DFT results

| compound | space group | case | experimental value | functional | remark | result |
|---|---|---|---|---|---|---|
| Zn2SnTe4 | P-42m | - | - | r²SCAN+rVV10 | - | sunlight absorbed by an opaque piece 69 %; daylight through a 10 nm film 55 %; width of hyperbolic range 0.00 eV; mean interband ε2 from 800 to 2500 nm 2.1 |
| VSe<sub>2</sub> | Cmce, orthorhombic | - | - | r²SCAN+rVV10 | - | magnetic moment 0.00 μB/atom |
| CoCr<sub>8</sub> | I4/mmm, tetragonal | - | - | DFT-r2SCAN | - | lattice constant a 8.491 Å; lattice constant c 2.838 Å; density 7.709 g/cm³; mean distance to the nearest neighbour 2.446 Å; shortest distance between two atoms 2.444 Å |
| In<sub>3</sub>Y<sub>2</sub>LaTe<sub>6</sub> | C2/m, monoclinic | - | - | r²SCAN+rVV10 | - | elastic constant (C46) 12.8 GPa |
| TeO<sub>2</sub>H<sub>2</sub> | P4/mmm, tetragonal | fixed TeO<sub>2</sub>F<sub>2</sub> cell | - | HSE06+D3(BJ) | - | calculated band gap 2.80 eV |
| rocksalt YSb | Fm-3m, cubic | electron transport | - | r²SCAN with spin–orbit coupling | The undoped crystal's own electrons and holes change the coefficient by 10 μV/K or more up to 10²⁰ per cm³ at 300 K, up to 10²¹ at 600 K and up to 10²¹ at 900 K, and the second set's often at heavier doping and lower temperature too. Those values hang on the overlap, and on giving electrons and holes the same relaxation time. r2SCAN can close a real gap. HSE06 gives these bands no gap | Seebeck coefficient at 900 K (doping 1e+18 per cm³) -21 μV/K; Seebeck coefficient at 900 K (doping 1e+19 per cm³) -21 μV/K; Seebeck coefficient at 900 K (doping 1e+20 per cm³) -23 μV/K; Seebeck coefficient at 900 K (doping 1e+21 per cm³) -31 μV/K |
| C6H9N5O4 | P-1 | - | - | r²SCAN+rVV10 | - | gap slope with pressure -13.8 meV/GPa; calculated gap slope with log volume 0.22 eV; calculated least direct gap slope with log volume -0.07 eV; hydrostatic bulk modulus 15.8 GPa |
| cubic perovskite SrSiO<sub>3</sub> | - | under biaxial strain of -0.5% in the (001) plane | - | DFT-PBEsol | - | calculated band gap 2.93 eV |
| C<sub>7</sub>H<sub>5</sub>Br<sub>2</sub>NO<sub>2</sub> | P-1, triclinic | - | volume 12.35 Å³/atom (293 K, diffraction) | rVV10 | - | volume 12.0 Å³/atom |
| Tl<sub>2</sub>PdBr<sub>6</sub> | Fm-3m, cubic | - | - | DFT-r2SCAN | - | mean distance to the nearest neighbour 2.740 Å; lattice constant a 10.30 Å; mean distance from the Br site to its first shell of neighbours 2.481 Å |
| Cs3Na2SnP3 | Cmce | - | - | r²SCAN+rVV10 | - | rms displacement along one axis at 0 K (Cs) 0.050 Å; rms displacement along one axis at 0 K (Na) 0.070 Å; rms displacement along one axis at 0 K (Sn) 0.039 Å; rms displacement along one axis at 0 K (P) 0.057 Å |
| K<sub>2</sub>CeP<sub>2</sub>O<sub>8</sub> | P2<sub>1</sub>/c, monoclinic | - | band gap 2.46 eV (optical absorption) | DFT-HSE06 | - | calculated least direct gap 3.12 eV; calculated band gap with spin-orbit coupling 2.97 eV; calculated least direct gap with spin-orbit coupling 2.97 eV |